Q: What does r²SCAN give for tetragonal Y₂Pd₃CuSn₄ in #115?
A: The colour CIELAB (L*) is 75, the colour CIELAB (a*) is 1, the colour CIELAB (b*) is 5 and the colour CIELAB (C*) is 5.

Task: estimate the r²SCAN result for MnCu4 in I4/m.
Answer: bulk modulus 143 GPa

Q: What does r²SCAN + spin-orbit coupling give for monoclinic Ti₆FeNi₅ in #10?
A: The spin magnetisation is 0.12 T.

Task: estimate the r²SCAN result for hexagonal RbSc₂InS₄ in #187.
Answer: volume 23.4 Å³/atom

Q: What does r²SCAN+U+rVV10 give for serpentine Ni₃Ge₂O₅(OH)₄ in #157?
A: The energy above hull is 11 meV/atom and the density is 4.25 g/cm³.

Q: What does r²SCAN+rVV10 give for wurtz-stannite AgCd₂GaSe₄ (at 300 K)?
A: The frequency below which heat is carried (50%) is 21 cm-1 and the frequency below which heat is carried (90%) is 76 cm-1.

Q: What does r²SCAN give for NdRh3B in Pm-3m?
A: The volume is 15.1 Å³/atom.
Experimentally, it has a volume of 14.92 Å³/atom (diffraction).

Q: What does r²SCAN+rVV10 with HSE06 band edges give for As on the Ge site in cristobalite-like GeSe₂ in #122?
A: The transition level above valence band (+1/0) is 1.01 eV, the transition level below conduction band (+1/0) is 1.36 eV, the transition level above valence band (0/-1) is 1.12 eV and the transition level below conduction band (0/-1) is 1.25 eV.

Q: What does HSE give for monoclinic Zr₂TiTe₄ in #12?
A: The calculated band gap is 0.00 eV.

Q: What does r²SCAN give for rhombohedral Cs₂Ti(IO₃)₆ in #148 (at 300 K)?
A: The frequency below which heat is carried (50%) is 30 cm-1 and the frequency below which heat is carried (90%) is 176 cm-1.

Task: estimate the r²SCAN+rVV10 result for a-Ta₂₀.₉Si₉O₇₀.₁ (remark: a learned potential made the glass; this method failed its lab check; its conductivities tend to be low).
Answer: Allen-Feldman thermal conductivity at 300 K 0.646 W/(m K) and thermal diffusivity at 300 K 0.318 mm²/s

Task: estimate the PBE0 result for Ta on Hf's site next to a vacancy of O in HfZrO4 in Pc (an ordered alloy).
Answer: binding energy (positive if they attract) (Ta_Hf(+1) + v_O(+2) → Ta_Hf–v_O(+3)) -0.02 eV, binding energy (positive if they attract) (Ta_Hf(+1) + v_O(0) → Ta_Hf–v_O(+1)) 0.46 eV, binding energy (positive if they attract) (Ta_Hf(0) + v_O(0) → Ta_Hf–v_O(0)) 0.58 eV, binding energy (positive if they attract) (Ta_Hf(-1) + v_O(0) → Ta_Hf–v_O(-1)) 0.84 eV and binding energy (positive if they attract) (Ta_Hf(-1) + v_O(-1) → Ta_Hf–v_O(-2)) 1.08 eV